HSE06 hybrid DFT gives BaPbSO₆ [P312] a calculated E_gap of 3.1 eV.
HSE06 hybrid DFT predicts that beta-zinc molybdate has a calculated E_gap of 3.5 eV. Experiment gives it a band gap of 3.22 eV (wolframite).
HSE06 hybrid DFT predicts that Ba3SrFe2O6 [C2] has a calculated E_gap of 1.1 eV.
LAK predicts that InAl₄N₅ [R-3m] (-1.6% biaxial strain in the (0001) plane) has a calculated E_gap of 4.0 eV. When Al0.8In0.2N (alloy, P63mc) is measured, the band gap is 4.44 eV (film, in the basal plane, 300 K, spectroscopic ellipsometry).
r2SCAN+rVV10 gives Tl2PtRh2Se6 [C2/m] a calculated E_gap of 0.1 eV.
HSE06 hybrid DFT predicts that Na3PaCl7 [Cm] has a calculated E_gap of 3.3 eV.
r2SCAN meta-GGA gives LiBe₂AlO₄ [P3m1] a calculated E_gap of 8.0 eV.
revPBE gives olivine-type cadmium orthogermanate a calculated E_gap of 1.1 eV. Experiment gives it a band gap of 3.15 eV (indirect).
r2SCAN meta-GGA gives RhGe₁₃Si₁₇P [Pm] a calculated E_gap of 0.0 eV.
HSE06 hybrid DFT gives KTlAg₂Cl₆ [R3] a calculated E_gap of 1.9 eV.
WC predicts that InGaAl2Sb2As2 [Cm] (+3.6% uniaxial strain along [010], other dimensions held) has a calculated E_gap of 0.2 eV.
DFT-LDA gives InGa₅Te₃Se₃ [Cm] (-1% uniaxial strain along [010]) a calculated E_gap of 1.0 eV.
HSE06 hybrid DFT gives Sr4CdF10 [I4/m] a calculated E_gap of 7.5 eV.
HSE06 hybrid DFT gives SrAg₂F₄ [Cmmm] a calculated E_gap of 2.9 eV.
HSE06 hybrid DFT gives CuAu-ordered InAlAs2 [P-4m2] a calculated E_gap of 1.5 eV.
HSE06 hybrid DFT predicts that gallium vanadate (GaVO₄) [Pnc2] has a calculated E_gap of 3.4 eV.